Computed values

Within DFT-r2SCAN, a (11-20)-oriented NaIBr2 surface (space group P63/mmc) (6.9 Å slab) is found to have a surface ionization potential (IP) of 6.12 eV.
Within DFT-r2SCAN, ruthenium trioxide (RuO3) (space group P6322) is found to have an elastic shear modulus of 116 GPa and a Young's modulus of 286 GPa.
CoAl2F9 (space group C2/m) was studied in r²SCAN+U, where its crystal density equals 3.18 g cm⁻³.
Within DFT-r2SCAN, CoGe3As6 (space group P-31m) (no spin) is found to have an E_f of 0.09 eV/atom.
PdAu2Ga4 (space group C2/m) was studied in DFT-r2SCAN, where its real part of the dielectric constant at a wavelength of 633 nm equals -11 and its imaginary permittivity ε″ at 633 nm equals 25.
Within DFT-PBEsol, NbPt2 (space group Immm) (on the lattice of NbCo2) is found to have a mean distance to the closest neighbouring atom of 2.570 Å and an average of the 12 shortest interatomic distances from the Pt site of 2.611 Å.
Within r²SCAN+DMFT at 600 K with a fixed double counting, paramagnetic, KSr5Ti4V2N12 (space group P4mm) (double counting: fixed, bands: r2scan, kelvin: 600) is found to have a band gap of the paramagnetic state from DMFT of 0.0 eV, a largest long-lived local moment along one axis in paramagnetic DMFT of 0.53 μB and a largest instantaneous local magnetic moment along one axis from DMFT of 1.67 μB.
Within r²SCAN+rVV10, K2MgTiO4 (space group Pca21) is found to have an elastic shear modulus of 26 GPa and a Young's modulus of 68 GPa.
Within r²SCAN+rVV10, Fm-3m SrSe(100) on Fdd2 PtF4(010) is found to have a shortest nearest-neighbour distance across the interface of 2.28 Å.
BeO (space group P42/mnm) (-1.2% biaxial strain in the (001) plane) was studied in PET-OMat-S+D3(BJ) (machine-learned potential), where its cell volume per atom equals 7.0 Å3/atom. As measured, unstrained BeO (P42/mnm) has a volume of 6.97 Å³/atom (diffraction).
Within DFT-r2SCAN, Ti4VRh3 (space group I4/mmm) is found to have an a-axis plasma energy of 2.7 eV and a c-axis plasma frequency of 1.9 eV.
K2H4FeS2O10 (space group P-1) was studied in MACE-MPA-0 (machine-learned potential), where its cell volume per atom equals 12.6 Å3/atom.